First-principles data

Calculations on PtCuAgF<sub>6</sub> in P4<sub>2</sub>nm, tetragonal with r²SCAN+U yield a principal component of the electric field gradient at the silver site of 1.40 ×10²¹ V/m², an asymmetry parameter η of the Ag EFG tensor of 0.98, a principal component of the electric field gradient at the copper site of 0.67 ×10²¹ V/m², an asymmetry parameter η of the Cu EFG tensor of 0.50, a magnitude of the Cu quadrupole coupling constant of 3.59 MHz and a Cu NQR frequency ν<sub>NQR</sub> (highest line) of 1.87 MHz. With r²SCAN+rVV10, we obtain for NaBaAsS3 in P21/c a hole effective mass along the b axis of 2.6 m0, a hole mass along an axis tilted 19° from [10−1] of 2.7 m0 and a hole mass along an axis tilted 4° from [101] of 5.1 m0. Calculations on In3AlP2As2 in Amm2 (+1.5% uniaxial strain along [001]) with PET-OMAD-S (machine-learned potential) yield a min. optical phonon freq. at Γ (imag. as negative) of 43.41 1/cm. With DFT-r2SCAN, we obtain for ScTiSnN in P63mc a principal component of the electric field gradient at the scandium site of 1.50 ×10²¹ V/m², an asymmetry parameter η of the Sc EFG tensor of 0.00, a magnitude of the Sc quadrupole coupling constant of 7.97 MHz, a Sc NQR frequency ν<sub>NQR</sub> (highest line) of 1.71 MHz, a principal component of the electric field gradient at the titanium site of 0.99 ×10²¹ V/m² and an asymmetry parameter η of the Ti EFG tensor of 0.00. With r²SCAN+U, we obtain for VNb<sub>6</sub>Tl<sub>2</sub>Cl<sub>18</sub>(10-11) in R-3, rhombohedral (outermost layer Cl, subsurface V, from the bulk band edges) a conduction band minimum below the vacuum level of 4.28 eV. Calculations on CeBa<sub>3</sub>Se<sub>7</sub> in Imm2, orthorhombic with r²SCAN+rVV10 shifted to the HSE06 gap yield a refractive index at 589 nm for light polarized along a of 3.58, a refractive index along the b axis at 589 nm of 3.66 and a n<sub>c</sub>(589 nm) of 2.99. With DFT-r2SCAN, we obtain for Ga<sub>5</sub>Cu<sub>2</sub>Mg<sub>4</sub> in P2/m, monoclinic an average QTAIM atomic volume of Mg of 6.2 Å3, an average QTAIM atomic volume of Cu of 20.6 Å3 and an average QTAIM atomic volume of Ga of 24.2 Å3. Calculations on PtK<sub>4</sub>P<sub>2</sub>S<sub>8</sub> in P-1, triclinic with r²SCAN+rVV10 yield a first-neighbor distance r(P–S) of 2.01 Å, a first-neighbor distance r(Pt–S) of 2.34 Å and a first-neighbor distance r(K–S) of 3.08 Å. Calculations on N diffusion via vacancies in Zr<sub>2</sub>Y<sub>2</sub>N<sub>3</sub> in C2/m, monoclinic (path: the easiest) with r²SCAN on a learned potential's paths yield a migration energy ΔE<sub>m</sub> of 2.88 eV. With DFT-r2SCAN, we obtain for Pt<sub>2</sub>ZrMgSr in I-4m2, tetragonal an unscreened free-carrier plasma energy ħω_p of 3.20 eV, a lowest bare plasma energy over all polarisations of 3.06 eV, a lowest plasmon energy of 10.69 eV, a solar absorptance α<sub>s</sub> (opaque) of 50 %, a daylight transmission at 10 nm thickness of 39 % and a width of the photon-energy range with hyperbolic dispersion of 0.00 eV. Calculations on lanthanum zirconate in Fd-3m, cubic with RPBE yield a rigidity modulus μ of the isotropic aggregate of 78.7 GPa, a polycrystalline elastic modulus E of 200 GPa, an isotropic transverse contraction ratio of 0.272, an elastic stiffness coefficient c<sub>11</sub> of 251 GPa, an elastic stiffness coefficient c<sub>12</sub> of 94.0 GPa and an elastic stiffness coefficient c<sub>13</sub> of 94.0 GPa. In experiments on La2Zr2O7 (Fd-3m), the shear modulus is 94.2 GPa (pyrochlore, ceramic, 298 K, fully dense value, ultrasonic pulse-echo), the Young's modulus is 239 GPa (powder) and the Poisson's ratio is 0.268 (pyrochlore, 298 K, ultrasonic pulse-echo). Calculations on negative charge carriers (e⁻) in alpha-hafnium oxide phosphate with r²SCAN + SOC yield a Seebeck coefficient (1e+18 cm⁻³ doping, 900 K) of -738 μV K⁻¹, a Seebeck coefficient (1e+19 cm⁻³ doping, 900 K) of -540 μV K⁻¹, a Seebeck coefficient (1e+20 cm⁻³ doping, 900 K) of -342 μV K⁻¹ and a Seebeck coefficient (1e+21 cm⁻³ doping, 900 K) of -148 μV K⁻¹. With DFT-r2SCAN, we obtain for RaTiO3 in Amm2 a theoretical Kane energy E<sub>P</sub> of the lowest direct interband transition of 0.78 eV. Calculations on the Lu-Cu pair (Lu<sub>Hf</sub>–Cu<sub>i</sub>) in monoclinic hafnium oxide in P2<sub>1</sub>/c, monoclinic with DFT-HSE06 yield a total magnetic moment in charge state +2 of 0 Bohr magnetons, a total magnetic moment in charge state +1 of 1 Bohr magnetons, a total magnetic moment in charge state 0 of 0 Bohr magnetons and a total magnetic moment in charge state -2 of 0 Bohr magnetons. With r²SCAN+rVV10, we obtain for Au<sub>3</sub>SrSb<sub>2</sub> in P-1, triclinic a Sr 4d PDOS at E<sub>F</sub> (states/eV/Sr atom) of 0.16, an Au 5d PDOS at E<sub>F</sub> (states/eV/Au atom) of 0.042, a Sb 5s PDOS at E<sub>F</sub> (states/eV/Sb atom) of 0.024 and a Sb 5p PDOS at E<sub>F</sub> (states/eV/Sb atom) of 0.20. Calculations on PdBa<sub>2</sub>O<sub>3</sub>(101) in Immm, orthorhombic (outermost layer Ba, subsurface O) with DFT-r2SCAN yield an azimuthally averaged tensile surface stress of 1.1 N/m. Calculations on Co<sub>10</sub>Mn<sub>4</sub>VSi<sub>5</sub> in R-3m, rhombohedral with r²SCAN + SOC yield a spin part of the magnetisation of 1.22 T. Calculations on AgAlS2O8 in C2/m with MACE-MPA-0 (machine-learned potential) yield a min. optical phonon freq. at Γ (imag. as negative) of 28.69 1/cm. With r²SCAN + SOC, we obtain for holes in the valence band of LaSiP<sub>3</sub> in P2<sub>1</sub>/c, monoclinic (remark: The undoped crystal's own electrons and holes change the coefficient by 10 μV/K or more up to 10¹⁸ per cm³ at 900 K, and the second set's often at heavier doping and lower temperature too. Those values hang on the gap, and on giving electrons and holes the same relaxation time. r2SCAN usually makes a gap too narrow. HSE06 gives these bands a gap of 1.27 eV) a Seebeck coefficient (1e+18 cm⁻³ doping, 900 K) of 362 μV K⁻¹, a Seebeck coefficient (1e+19 cm⁻³ doping, 900 K) of 522 μV K⁻¹, a Seebeck coefficient (1e+20 cm⁻³ doping, 900 K) of 331 μV K⁻¹ and a Seebeck coefficient (1e+21 cm⁻³ doping, 900 K) of 136 μV K⁻¹. Calculations on Mg<sub>4</sub>GeSi in R-3m, rhombohedral (at 300 K) with DFT-r2SCAN yield a cubic force at classical thermal amplitudes (% of harmonic) of 20, a 100 × τ<sub>4ph</sub>⁻¹/τ<sub>total</sub>⁻¹ for heat-carrying modes of 6 and a Wigner coherence term as a percentage of total κ<sub>L</sub> of 3. Calculations on Zr<sub>4</sub>Hf<sub>3</sub>ScN<sub>8</sub> in R-3m, rhombohedral with DFT-r2SCAN yield a colour parameter L* of 96, a redness (a*) of -3, a b* (CIELAB color) of 12 and a CIELAB chroma C* of 12. With DFT-r2SCAN, we obtain for Ru<sub>2</sub>NbP<sub>12</sub> in C2/c, monoclinic a density of states at the Fermi level of 0.22 per eV per atom. With DFT-r2SCAN, we obtain for CsCl-type RuZr(110) (outermost layer RuZr, subsurface RuZr) a surface formation energy of 2.27 J/m². With r²SCAN+rVV10 and r²SCAN, we obtain for BiOS in I4/mmm, tetragonal a strongest infrared line wavenumber of 98 1/cm, an integrated IR intensity (strongest peak) of 1215 km/mol, a total infrared absorption intensity of 3178 km/mol and a maximum polar-mode LO frequency ω<sub>LO</sub> of 510 1/cm.